First-principles data

According to PBEsol with the coupling to phonons, SnTa$_2$Se$_4$ (space group R$\bar{3}$m, rhombohedral) has an electronic specific heat coefficient γ of 20.43 mJ/(mol K²).

According to G0W0 from r2SCAN, CsMgCl$_3$ (cesium magnesium chloride) (space group P6$_3$/mmc, hexagonal) has a minimum direct band gap E$_g$ (G0W0 on r2SCAN) of 8.62 eV and a direct QP gap minus fundamental QP gap (G_0W_0 from r2SCAN) of 0.00 eV. Measurements on it find a band gap of 8.5 eV.

At the DFT (PBE) level, GaAlN$_2$ (space group P3m1, trigonal) (+0.75% (11$\bar{2}$0) biaxial strain) (remark: without LO-TO splitting) shows a top zone-centre optical mode of 673 cm⁻¹.

At the PET-OMAD-S (machine-learned potential) level, TiNb$_2$B$_6$ (space group R$\bar{3}$m, rhombohedral) shows a Hill shear modulus of 206.9 GPa, a Young's modulus (Voigt–Reuss–Hill average) of 480.7 GPa, a largest normal-mode wavenumber at the simulation cell's Brillouin-zone center of 830.2 cm⁻¹, a formation energy referenced to the P6/mmm phases of TiB$_2$ and NbB$_2$ of -12.38 meV/atom, a Poisson's ratio from the Hill-averaged bulk and shear moduli of 0.162 and a longitudinal sound velocity v$_l$ (polycrystalline) of 9.083 km s⁻¹.